Task: estimate the the RPA on the volume (on r2SCAN's orbitals) result for Ba2ZnO3 (#62).
Answer: volume by the RPA 17.10 Å³ per atom
As measured, Ba2ZnO3 (C2/c) has a volume of 17.36 Å³/atom (diffraction).